Reported measurements

Na2SrSn4 (C2/c, Z = 4, 293 K, diffraction) was studied experimentally, and its unit cell volume equals 844.3 Å³.